PBEsol gives Na3BO3 (sodium orthoborate) in Cmc2_1 (remark: without LO-TO splitting) a highest Γ-point phonon frequency of 1242 cm⁻¹. r2SCAN predicts that TiB12 in Fm-3m has a √⟨v_F²⟩ of 8.57 10⁵ m/s. PBEsol predicts that Ti2CN in R-3m has a frequency of the lowest-lying optic mode at the zone centre of 234 cm⁻¹ and a maximum zone-center phonon frequency without the nonanalytic correction of 713 cm⁻¹. PBEsol predicts that SrAl2O4 in P21 (compare: elements) has a DFT energy gap at the PBEsol level of 4.20 eV. As measured, it has an optical gap of 6.5 eV (onset of fundamental absorption in VUV spectra). r2SCAN gives La3InB in Pm-3m a density ρ of 5.89 g/cc, a signed distance to the hull of all other phases (positive above) of 195 meV per atom, a crystal binding energy relative to isolated atoms of 4.35 eV/atom and a Fermi-level density of states of 1.05 per eV per atom. r²SCAN, of the electrons alone, at long wavelengths gives NaAsSe2 in C2/c a RI of 2.818 and a Δn of 1.247. r²SCAN+D3(BJ) predicts that a nanosheet of In2Te5 (diindium pentatelluride) in Cmc2_1 (1 layer) has an avg. NN distance r_NN of 2.812 Å, a z_max − z_min of the atomic positions of 4.121 Å, a lattice parameter a of 4.321 Å and a b-axis lattice constant of 16.66 Å. r2SCAN gives LiMgHgCd in F-43m a flat-surface absorptance averaged over the solar spectrum of 29 %, a plasmonic quality factor −ε_1/ε_2 at 250 nm of 2.54, a reflectance at 250 nm of 76 %, a visible light transmittance of a film 10 nm thick of 10 %, a difference in %R between polarizations (λ = 250 nm) of 0 points and an intermediate-to-maximum principal plasma frequency ratio of 1. r2SCAN predicts that Zn2(SO4)S in P2_1 has a dimensionless Fröhlich parameter α (electrons) of 2.01, a binding energy of the large electron polaron of 88.8 meV, an electronic dielectric constant used for the polaron calculation of 3.44, a static relative permittivity ε_s entering the polaron model of 8.2 and a mean longitudinal optical phonon energy ħω_LO of 43 meV. PBEsol gives fluorite-type PtGa2 (+1.12% shear strain between [110] and [001]) a lowest Γ-point phonon frequency excluding acoustic modes (imaginary reported as negative) of 165.7 cm⁻¹, an electron-phonon interaction constant lambda of 0.659 and an electron MFP at 300 K of 7.756 nm. AM05 gives vacancy-ordered double perovskite cesium hexachlorostannate (-1% biaxial strain in the (001) plane) an electron band mass of 0.65 m_e. r²SCAN+rVV10 predicts that B1 cesium chloride has a theoretical smallest valence-to-conduction band separation at the same k-point of 5.48 eV. Measurements on CsCl (Pm-3m) find a band gap of 8.1 eV. r²SCAN+rVV10 predicts that La6MgInC2 in Pmc21 has a magnetization M of 0.00 μ_B/atom. PBEsol gives rock-salt SrO in Fm-3m a Hill-averaged Poisson ratio of 0.238, an aggregate compressional wave velocity V_P of 5.834 km s⁻¹, a v_t (polycrystal) of 3.420 km s⁻¹ and a θ_D from elastic constants of 439.7 K. Experiment gives it a Poisson's ratio of 0.212 (300 K, Hill average of single-crystal elastic constants), a longitudinal speed of sound of 5.817 km/s (rock salt, single crystal, 298 K, Hill average from single-crystal constants, ultrasonic pulse), a transverse speed of sound of 3.43 km/s (rock salt, single crystal, 300 K, Hill average from single-crystal constants, ultrasonic pulse) and a Debye temperature of 437.8 K (rock salt, 298 K, from elastic constants, Hill average of single-crystal elastic constants, ultrasonic pulse). PBEsol predicts that SnGe2Si3N8 in Pm has a reciprocal of the direction-averaged inverse hole effective mass of 2.064 m_e. PBEsol gives layered lithium cobalt oxide in R-3m (at 6 GPa) a lowest Γ-point phonon frequency excluding acoustic modes (imaginary reported as negative) of 276.7 cm⁻¹, a direction-averaged lattice contribution to the thermal conductivity at 300 K of 37.89 W m-1 K-1, a κ_ph(300 K) perpendicular to the c axis of 51.42 W m-1 K-1, a c-axis phonon thermal conductivity κ_ph at T = 300 K of 10.83 W m-1 K-1 and an average κ_L at 300 K (isotopically pure) of 38.68 W m-1 K-1. Experimentally, LiCoO2 (R-3m) at ambient pressure has a thermal conductivity of 4 W/(m K) (polycrystal, 280 K, steady-state).